Calculated properties

We ran r2SCAN on cubic NbCo$_{10}$B$_{3}$ (space group Fm$\bar{3}$m, #225) and found that its average partial charge on niobium by Bader partitioning is 1.31 e, its average partial charge on cobalt by Bader partitioning is 0.01 e and its average partial charge on boron by Bader partitioning is -0.48 e.
When tetragonal MnGeO$_{4}$ (space group I4$_{1}$md, #109) is calculated with r2SCAN+U, the calculated minimum direct band gap is 1.54 eV.
We ran r2SCAN+rVV10 with HSE06 band edges on Ge(110) (Fd$\bar{3}$m) deposited on InSb(110) (F$\bar{4}$3m) and found that its band offset VBM(Ge) − VBM(InSb) is 0.41 eV and its band offset CBM(Ge) − CBM(InSb) is 0.99 eV. In experiments on the interface of Ge with InSb, the valence band offset is 0 eV (in size, (110) face, amorphous Ge on InSb(110), photoemission) and the conduction band offset is 0.5 eV (Ge's edge is the higher, (110) face, amorphous Ge on InSb(110), photoemission).
We ran r2SCAN on tetragonal Ta$_{5}$Ir$_{4}$Au (space group P4/mmm, #123) and found that its ε′(633 nm) is 8.5 and its imaginary dielectric function ε$_{2}$(633 nm) is 14.
We ran r2SCAN on monoclinic Mg$_{4}$SnTe$_{4}$Se (space group Cm, #8) and found that its average volume per atom is 34 Å³/atom.
We ran LAK on SbF3 (space group Ama2) and found that its average volume per atom is 16 Å³/atom. In the lab, SbF3 (Ama2) shows a volume of 16.76 Å³/atom (diffraction).
When orthorhombic CaMo$_{2}$O$_{4}$ (space group Cmcm, #63) is calculated with optB86b-vdW+U, the calculated E$_{gap}$ is 0.0 eV.
We ran r2SCAN on tetragonal Ta$_{4}$Nb$_{5}$W (space group P4/mmm, #123) and found that its Ta 5d orbital occupancy per atom is 3.9, its E$_{F}$-referenced center of mass of the occupied Ta 5d partial DOS is -1.64 eV, its Nb 4d orbital occupancy per atom is 4.3, its E$_{F}$-referenced center of mass of the occupied Nb 4d partial DOS is -1.78 eV, its W 5d orbital occupancy per atom is 4.9 and its E$_{F}$-referenced center of mass of the occupied W 5d partial DOS is -1.92 eV.
When Al2TiI2Br6 (space group C2/m) is calculated with HSE06, the calculated minimum direct band gap is 2.98 eV and the calculated band gap with SOC is 2.97 eV.
When trigonal Hf$_{4}$ZrSe$_{8}$Te$_{2}$ (space group P3m1, #156) (at 2 GPa) is calculated with OFR2, the calculated E$_{gap}$ is 0.0 eV.
We ran r2SCAN on VWCr (space group Cmcm) and found that its C$_{11}$ is 394 GPa, its C$_{12}$ is 169 GPa, its C$_{13}$ is 223 GPa, its C$_{22}$ is 449 GPa, its C$_{23}$ is 170 GPa and its C$_{33}$ is 403 GPa.
When trigonal Ba$_{2}$Sr$_{3}$Mg$_{4}$ (space group P$\bar{3}$m1, #164) is calculated with r2SCAN, the μ_0M_s is 0.024 T and the spin polarization at E$_{F}$ is 14 %.
We ran r2SCAN on the (110) surface of cubic Sr$_{4}$Ir$_{6}$O$_{19}$ (space group I23, #197) (terminated by Sr$_{0.5}$O$_{2}$ (out of SrO$_{2}$) over Ir) and found that its E$_{vac}$ − E$_{F}$ is 4.9 eV.
We ran r2SCAN on tetragonal Y$_{2}$Pt$_{3}$ZnGa$_{4}$ (space group P$\bar{4}$m2, #115) and found that its width of the hyperbolic region is 0.00 eV and its avg. Im ε$_{inter}$ for λ from 800 to 2500 nm is 37.
When Cs3Ca(AsO4)2 (space group C2/m) is calculated with r2SCAN, the effective mass of holes in a direction inclined at 23° to [101] is 1.8 m₀, the hole effective mass along b is 12 m₀ and the effective mass of holes in a direction inclined at 7° to [10$\bar{1}$] is 18 m₀.
We ran r2SCAN+rVV10 with HSE06 band edges on Se$_\text{S}$ in trigonal Mg$_{2}$Ga$_{2}$SeS$_{4}$ (space group P$\bar{3}$m1, #164) (site 2d at 1/3 2/3 0.4, in the growth that favours it most) and found that its formation energy (E$_{F}$ = E$_{g}$/2) is -0.09 eV.
We ran r2SCAN on triclinic Li$_{5}$PtO$_{4}$ (space group P$\bar{1}$, #2) and found that its electron band mass is 19.00 m₀.
We ran PBEsol on neutral V$_\text{Co}$ (next to 2 Co, 4 Fe, 4 Ni and 2 Pt) in orthorhombic Fe$_{2}$Co$_{2}$PtNi$_{3}$ (space group Pmm2, #25) (32-atom cell, from the pure elements) and found that its defect formation energy is 1.8 eV.
We ran HSE06 on the (001) surface of alpha-strontium diphosphate (terminated by O (out of 3 O) over P, O, 2 O (out of 3 O) and Sr, from the bulk band edges) and found that its surface EA is 2.5 eV.
When orthorhombic MgVO$_{3}$ (space group Cmcm, #63) is calculated with r2SCAN+U, the electron m* (∥ c) is 1.7 m₀, the electron mass parallel to the a-axis is 32 m₀ and the m$_{e}$* along b is 39 m₀.
We ran r2SCAN on monoclinic YScSi$_{2}$O$_{7}$ (space group C2, #5) (at 300 K) and found that its κ$_{L}$ is 7.3 W m⁻¹ K⁻¹, its lattice thermal conductivity without isotope scattering is 7.4 W m⁻¹ K⁻¹, its lattice thermal conductivity of a polycrystal with 100 nm grains is 4.8 W m⁻¹ K⁻¹, its lattice component of thermal diffusivity is 3.2 mm²/s, its ρc_v is 2.29 MJ/(m³ K) and its anharmonic linewidth/frequency (heat-capacity-weighted, %) is 1.5.
When the (100) surface of monoclinic Ge$_{2}$MoO$_{6}$ (space group C2/m, #12) is calculated with r2SCAN+rVV10, the specific surface energy is 1.4 J/m².
When the (001) surface of monoclinic Ca$_{2}$ZnAl$_{3}$ (space group Cm, #8) (terminated by CaAl over Al and, on the other side, terminated by Ca over Zn) is calculated with r2SCAN, the mean surface excess energy per unit area is 0.74 J/m² and the directionally averaged mean tensile surface stress f is 0.0 N/m.
When the (10$\bar{1}$0) surface of trigonal GaAl$_{2}$P$_{3}$ (space group P31m, #157) (11.6 Å film) is calculated with PET-OMat-S (machine-learned potential), the specific surface energy is 0.7 J/m².
We ran r2SCAN on orthorhombic SrAgZnAl$_{2}$ (space group Imm2, #44) and found that its width of the hyperbolic region is 0.00 eV and its avg. Im ε$_{inter}$ for λ from 800 to 2500 nm is 26.
When orthorhombic BaPtBi$_{3}$ (space group Pmn2$_{1}$, #31) is calculated with r2SCAN+rVV10, the C$_{11}$ is 86.8 GPa, the C$_{12}$ is 42.1 GPa, the C$_{13}$ is 43.8 GPa, the C$_{22}$ is 71.2 GPa, the C$_{23}$ is 48.5 GPa and the C$_{33}$ is 93.2 GPa.
We ran HSE06 on TiZnIn2 (space group P4/mmm) and found that its C$_{13}$ is 55.57 GPa, its C$_{33}$ is 171.3 GPa, its C$_{44}$ is 46.20 GPa, its Poisson's ratio (Hill) is 0.260, its longitudinal wave speed c$_{L}$ in a polycrystal is 4.635 km/s and its v$_{t}$ (polycrystal) is 2.642 km/s.
We ran r2SCAN on the (112) surface of orthorhombic Ti$_{2}$TaB$_{4}$ (space group Imm2, #44) and found that its specific surface energy is 3.2 J/m².
When tetragonal Mg$_{2}$CdZnO$_{4}$ (space group I$\bar{4}$2m, #121) is calculated with r2SCAN, the principal EFG component V$_{zz}$ at the Mg site is 0.76 ×10²¹ V/m², the EFG asymmetry parameter η at the Mg site is 0.00, the absolute value of the nuclear quadrupole coupling constant of magnesium is 3.65 MHz, the Mg NQR frequency ν$_{NQR}$ (highest line) is 1.09 MHz, the principal EFG component V$_{zz}$ at the Cd site is 0.21 ×10²¹ V/m² and the EFG asymmetry parameter η at the Cd site is 0.00.
We ran PBEsol+D3(BJ) on CaCu2GeS4 (space group I-42m) and found that its average volume per atom is 19 Å³/atom.
When monoclinic zirconium fluoride is calculated with r2SCAN, the electron Fröhlich coupling constant is 4.93, the polaron binding energy E$_{pol}$ (electron) is 356 meV, the polaron mass for electrons is 5.2 m₀, the Fröhlich electron-phonon coupling parameter for holes is 9.22 and the mean energy of the longitudinal polar phonons is 67 meV.
When CoNi (space group P-6m2) is calculated with r2SCAN, the shear modulus of elasticity is 101 GPa, the E-modulus is 263 GPa, the Poisson coefficient is 0.31, the density ρ is 9.22 g/cm³ and the universal anisotropy index A^U is 0.20. Measurements on CoNi (fcc, Fm-3m) find a shear modulus of 69.6 GPa and a Young's modulus of 183.4 GPa (tensile test).